{"formula": "hafnium tantalum carbide HfTaC2", "sg": "P4/nmm, tetragonal", "xc": "PBEsol", "min. optical phonon freq. at Γ (imag. as negative) [1/cm]": 112.3, "ρ_ph(300 K) in the ab plane [uOhm cm]": 21.89, "c-axis ρ_e-ph at room temperature [uOhm cm]": 23.49, "electron-phonon mass enhancement parameter λ": 0.557, "electron mean free path at room temperature [nm]": 6.236}
{"formula": "thallium hafnium bromide Tl2HfBr6", "sg": "P4/mnc, tetragonal", "xc": "rev-vdW-DF2", "enthalpy of formation [eV per atom]": -1.21}
{"formula": "NaMnCl4", "sg": "P21/c", "xc": "r²SCAN+U+rVV10", "enthalpy of formation [eV per atom]": -1.51}
{"formula": "intermetallic Mg2Pd2In", "sg": "P4/mbm, tetragonal", "xc": "PET-OMAD, quasi-harmonic to first order (on a structure that the potential relaxed and DFT didn't)", "direction-averaged linear CTE at room temperature (MLIP) [×10⁻⁶ K⁻¹]": 17.2, "linear thermal expansion coefficient along the a axis at room temperature from a machine-learning potential [×10⁻⁶ K⁻¹]": -7.6, "MLIP-predicted axial thermal expansion coefficient α_b at room temperature [×10⁻⁶ K⁻¹]": -7.6, "MLIP-predicted c-axis CTE at room temperature [×10⁻⁶ K⁻¹]": 66.8}
{"formula": "NO2", "sg": "P-3m1, trigonal", "xc": "r²SCAN+rVV10", "magnetic moment per atom [μB/atom]": 0.00}
{"formula": "intermetallic ErZrRu2", "sg": "P4/mmm, tetragonal", "xc": "r2SCAN", "enthalpy of formation [eV per atom]": -0.62}
{"formula": "cobalt iron vanadium oxide CoFeVO5", "sg": "C2/c, monoclinic", "xc": "a learned potential, which relaxed it where DFT didn't", "volume V from ML-potential-only geometry optimization [Å3/atom]": 11.95, "formation energy of the structure optimised solely with a machine-learnt potential [eV per atom]": -1.889, "MLIP E_hull (MLIP-relaxed structure) [meV per atom]": 53}
{"formula": "C2Cl4Li3Sc3", "sg": "P-3m1, trigonal", "xc": "r2SCAN", "incompressibility [GPa]": 69}
{"formula": "Hf3SnSe8", "sg": "P-3m1", "case": "sheet, 1 layer", "xc": "r²SCAN+rVV10", "energy of cleavage [J m-2]": 0.28}
{"formula": "NaCa2Sn2Bi", "sg": "P4mm", "case": "no spin", "xc": "r2SCAN", "average volume per atom [Å3/atom]": 28.2}
{"formula": "wurtzite SZn", "xc": "PET-OMat-S (machine-learned potential)", "min. optical phonon freq. at Γ (imag. as negative) [1/cm]": 75.73}
{"formula": "body-centered cubic K", "xc": "LDA", "average volume per atom [Å3/atom]": 62.4, "lab value": "volume 72.23 Å³/atom (78 K, diffraction)"}
{"formula": "sodium telluride Na2Te", "sg": "Fm-3m, cubic", "case": "+1.6% uniaxial strain along [110]", "xc": "rev-vdW-DF2", "average volume per atom [Å3/atom]": 32.2, "lab value": "unstrained Na2Te (Fm-3m): volume 32.60 Å³/atom (diffraction)"}
{"formula": "strontium chromium ruthenium oxide Sr2CrRuO6", "sg": "R-3, rhombohedral", "case": "double counting: following, kelvin: 600", "xc": "PBEsol+DMFT at 600 K, paramagnetic", "PM-phase electronic gap within DMFT [eV]": 1.4, "maximum single-axis long-lived local moment of the paramagnetic phase from DMFT [μB]": 2.8, "maximum root-mean-square z component of the instantaneous local moment in DMFT [μB]": 3.02}
{"formula": "CdK2O4Si", "sg": "P21, monoclinic", "xc": "r2SCAN", "enthalpy of formation [eV per atom]": -2.22}
{"formula": "lutetium copper sulfide LuCuS2", "sg": "Pnma, orthorhombic", "xc": "r2SCAN", "magnetic moment per atom [μB/atom]": 0.00}